Calculated properties

Hf2Ba3O7 (space group I4/mmm, #139) / DFT (r2SCAN) (remark: without LO-TO splitting) / highest phonon wavenumber at q = 0 (without LO–TO splitting) 673 cm-1
BS (space group Fmm2, #42) / HSE06+D3 (remark: without LO-TO splitting) / highest phonon wavenumber at q = 0 (without LO–TO splitting) 1032 cm-1 [experiment: BS (rhombohedral layered r-BS, R-3m): highest zone-centre phonon 1041 cm⁻¹ (powder, Raman scattering)]
Ti3Si (space group Pm-3n, #223) / DFT (r2SCAN) (remark: without LO-TO splitting) / highest phonon wavenumber at q = 0 (without LO–TO splitting) 338 cm-1
ZnCu2SiSSe3 (space group Cm, #8), -0.8% (001) biaxial strain / PET-OMat-S+D3(BJ) (machine-learned potential) (remark: without LO-TO splitting) / highest phonon wavenumber at q = 0 (without LO–TO splitting) 459 cm-1
ordered Ba0.5Sr0.5Ag2GeSi (space group Amm2, #38), +4.5% (001) biaxial strain / DFT (PBEsol) (remark: without LO-TO splitting) / highest phonon wavenumber at q = 0 (without LO–TO splitting) 308 cm-1
NiBO3 (space group R-3c, #167) / r2SCAN+U (remark: has imaginary modes; without LO-TO splitting) / highest phonon wavenumber at q = 0 (without LO–TO splitting) 1210 cm-1
KPH2S2 (space group C2/c, #15) / DFT (r2SCAN) (remark: without LO-TO splitting) / highest phonon wavenumber at q = 0 (without LO–TO splitting) 2382 cm-1
hexagonal BiNa3 (space group P63/mmc, #194) / r2SCAN+rVV10 (remark: without LO-TO splitting) / highest phonon wavenumber at q = 0 (without LO–TO splitting) 196 cm-1
NiAl (space group P6/mmm) / DFT (r2SCAN) (remark: without LO-TO splitting) / highest phonon wavenumber at q = 0 (without LO–TO splitting) 396 cm-1
SnMnZnCuSe4 (space group I-4, #82) / r2SCAN+rVV10 (remark: without LO-TO splitting) / highest phonon wavenumber at q = 0 (without LO–TO splitting) 221 cm-1
Sc4ZrLi5 (space group P4/mmm) / PET-OMAD-S (machine-learned potential) (remark: without LO-TO splitting) / highest phonon wavenumber at q = 0 (without LO–TO splitting) 388 cm-1
GaCuPdPt (space group P4mm, #99) / PET-OMAD-S (machine-learned potential) (remark: without LO-TO splitting) / highest phonon wavenumber at q = 0 (without LO–TO splitting) 218 cm-1
BiPdBaO6 (space group P312, #149) / MACE-MPA-0 (machine-learned potential) (remark: without LO-TO splitting) / highest phonon wavenumber at q = 0 (without LO–TO splitting) 550 cm-1
SrMgFe(PO4)2 (space group P-1) / r2SCAN+U (remark: without LO-TO splitting) / highest phonon wavenumber at q = 0 (without LO–TO splitting) 1146 cm-1
RhTi3 (space group Fm-3m, #225) / DFT (PBEsol) (remark: not the ground state; without LO-TO splitting) / highest phonon wavenumber at q = 0 (without LO–TO splitting) 217 cm-1
In2NP (space group Pmm2, #25) / DFT (PBEsol) (remark: without LO-TO splitting) / highest phonon wavenumber at q = 0 (without LO–TO splitting) 523 cm-1
Ca2NF (space group Fd-3m, #227) / DFT (r2SCAN) (remark: without LO-TO splitting) / highest phonon wavenumber at q = 0 (without LO–TO splitting) 540 cm-1
In2BNP2 (space group Cm, #8), -1.5% uniaxial strain parallel to [001] / hybrid DFT (HSE06) (remark: without LO-TO splitting) / highest phonon wavenumber at q = 0 (without LO–TO splitting) 949 cm-1
ordered PbSnSeS0.5Te0.5 (space group Cm, #8), +3% (001) biaxial strain, out-of-plane dimension fixed / hybrid DFT (HSE06) (remark: doubtful: the cells may differ in a second way, such as a distortion that only some of them made, so their differences needn't come from the stated change; without LO-TO splitting) / highest phonon wavenumber at q = 0 (without LO–TO splitting) 171 cm-1
wakefieldite (VYO4) / r2SCAN+D4 (remark: without LO-TO splitting) / highest phonon wavenumber at q = 0 (without LO–TO splitting) 920 cm-1 [experiment: highest zone-centre phonon 891 cm⁻¹ (powder, FT-Raman)]
ordered Mg0.5Zn0.5O (space group I-42d, #122) / DFT (r2SCAN) (remark: without LO-TO splitting) / highest phonon wavenumber at q = 0 (without LO–TO splitting) 553 cm-1
open-framework Si (Si24), -1.6% uniaxial strain parallel to [010] / GFN1-xTB (tight binding) (remark: without LO-TO splitting) / highest phonon wavenumber at q = 0 (without LO–TO splitting) 491 cm-1 [experiment: unstrained Si (diamond cubic, Fd-3m): highest zone-centre phonon 520 cm⁻¹ (single crystal, micro-Raman)]
Ga3MgBa (space group I-4m2, #119) / MACE-MPA-0 (machine-learned potential) (remark: without LO-TO splitting) / highest phonon wavenumber at q = 0 (without LO–TO splitting) 215 cm-1
Al2Fe7 (space group P-3m1, #164), pressurized to 3 GPa / DFT (PBEsol) (remark: without LO-TO splitting) / highest phonon wavenumber at q = 0 (without LO–TO splitting) 378 cm-1
Cu2SrO2 (space group I41/amd, #141), -1% uniaxial strain parallel to [001] / DFT (r2SCAN) (remark: without LO-TO splitting) / highest phonon wavenumber at q = 0 (without LO–TO splitting) 617 cm-1
Cs2MnFe(CN)6 (space group Fm-3m) / DFT (r2SCAN) (remark: has imaginary modes; without LO-TO splitting) / highest phonon wavenumber at q = 0 (without LO–TO splitting) 2183 cm-1
RuNiZr2Sb2 (space group I-42d, #122) / DFT (r2SCAN) (remark: without LO-TO splitting) / highest phonon wavenumber at q = 0 (without LO–TO splitting) 238 cm-1
La2Si2O7 (space group C2/m, #12) / DFT (r2SCAN) (remark: without LO-TO splitting) / highest phonon wavenumber at q = 0 (without LO–TO splitting) 1022 cm-1
HfCaNa2Te4 (space group P2/m, #10) / DFT (PBEsol) (remark: without LO-TO splitting) / highest phonon wavenumber at q = 0 (without LO–TO splitting) 207 cm-1
CuNb2CS2 (space group P3m1, #156), -1.5% (11-20) biaxial strain, out-of-plane dimension fixed / DFT (PBEsol) (remark: without LO-TO splitting) / highest phonon wavenumber at q = 0 (without LO–TO splitting) 671 cm-1
K2InBiCl6 (space group R3), +2.25% shear strain between [11-20] and [0001] / DFT (PBEsol) (remark: without LO-TO splitting) / highest phonon wavenumber at q = 0 (without LO–TO splitting) 238 cm-1
delta-AuSn (space group P63/mmc), +1% uniaxial strain along [0001] / rev-vdW-DF2 (remark: without LO-TO splitting) / highest phonon wavenumber at q = 0 (without LO–TO splitting) 145 cm-1